{"compound": "NiS₂", "system": "(100) thin film, thickness ~9 Å, Se replacing the outermost S atoms", "method": "PBEsol+DMFT", "electronic heat capacity coefficient [mJ/(mol K²)]": 8.760}
{"compound": "Sr2CuO3", "space_group": "Immm", "system": "+2% uniaxial strain along [001], other dimensions held", "method": "PBEsol+DMFT", "remark": "doubtful: the run may have ended in a false, metastable or unconverged electronic or spin state", "electronic heat capacity coefficient [mJ/(mol K²)]": 2.958}
{"compound": "MgCu4Sn-type LaMgNi₄", "method": "DFT (r2SCAN)", "E above hull [meV atom⁻¹]": 0.0, "E_coh [eV per atom]": 4.28, "DOS at E_F [per eV per atom]": 0.63, "bare electronic specific heat coefficient γ [mJ/(mol K²)]": 8.94, "ρ_calc [g/cc]": 7.45, "experiment": "Sommerfeld coefficient 19.02 mJ/(mol K²) (with a slight excess of Mg, by thermal relaxation calorimetry, on a single crystal)"}
{"compound": "ordered Ga₀.₅Al₀.₅O", "space_group": "R3̄m", "method": "DFT (r2SCAN)", "heat capacity at 50 K and constant volume [J/(mol K)]": 4.6, "heat capacity at 100 K and constant volume [J/(mol K)]": 12.4, "heat capacity at 200 K and constant volume [J/(mol K)]": 26.4, "heat capacity at 298 K and constant volume [J/(mol K)]": 35.6, "heat capacity at 600 K and constant volume [J/(mol K)]": 45.4, "heat capacity at 1000 K and constant volume [J/(mol K)]": 48.2}
{"compound": "LuCu₂O₄", "space_group": "C2/c", "method": "DFT (r2SCAN)", "heat capacity at 50 K and constant volume [J/(mol K)]": 18.9, "heat capacity at 100 K and constant volume [J/(mol K)]": 53.9, "heat capacity at 200 K and constant volume [J/(mol K)]": 106.4, "heat capacity at 298 K and constant volume [J/(mol K)]": 135.1, "heat capacity at 600 K and constant volume [J/(mol K)]": 162.4, "heat capacity at 1000 K and constant volume [J/(mol K)]": 170.1}
{"compound": "CuCl₃", "space_group": "C2/m", "system": "uniaxial strain ∥ [001]: -1.2%", "method": "PBEsol+DMFT", "electronic heat capacity coefficient [mJ/(mol K²)]": 13.944}
{"compound": "Ti₄FeAl₅", "space_group": "P4/mmm", "method": "PBEsol+DMFT", "electronic heat capacity coefficient [mJ/(mol K²)]": 27.03}
{"compound": "La2Rh3Ge", "space_group": "R-3m", "method": "PBEsol+DMFT", "electronic heat capacity coefficient [mJ/(mol K²)]": 7.620}
{"compound": "SrCoAgP", "space_group": "P4/nmm", "method": "DFT (r2SCAN)", "E above hull [meV atom⁻¹]": 69, "E_coh [eV per atom]": 3.79, "DOS at E_F [per eV per atom]": 0.44, "bare electronic specific heat coefficient γ [mJ/(mol K²)]": 4.16, "ρ_calc [g/cc]": 5.88}
{"compound": "SrCuGa₄", "space_group": "Cmcm", "method": "DFT (r2SCAN)", "E above hull [meV atom⁻¹]": 107, "E_coh [eV per atom]": 3.14, "DOS at E_F [per eV per atom]": 0.27, "bare electronic specific heat coefficient γ [mJ/(mol K²)]": 3.84, "ρ_calc [g/cc]": 6.25}
{"compound": "BaPtBiAs", "space_group": "Cmcm", "method": "r2SCAN+rVV10", "E above hull [meV atom⁻¹]": 21, "E_coh [eV per atom]": 4.36, "DOS at E_F [per eV per atom]": 0.32, "bare electronic specific heat coefficient γ [mJ/(mol K²)]": 3.00, "ρ_calc [g/cc]": 9.52, "formation enthalpy with spin-orbit coupling [eV per atom]": -0.856}
{"compound": "Ta₂WCr", "space_group": "Fm3̄m", "method": "DFT (r2SCAN)", "E above hull [meV atom⁻¹]": 89, "E_coh [eV per atom]": 6.81, "DOS at E_F [per eV per atom]": 0.88, "bare electronic specific heat coefficient γ [mJ/(mol K²)]": 8.32, "ρ_calc [g/cc]": 15.49, "formation enthalpy with spin-orbit coupling [eV per atom]": 0.029}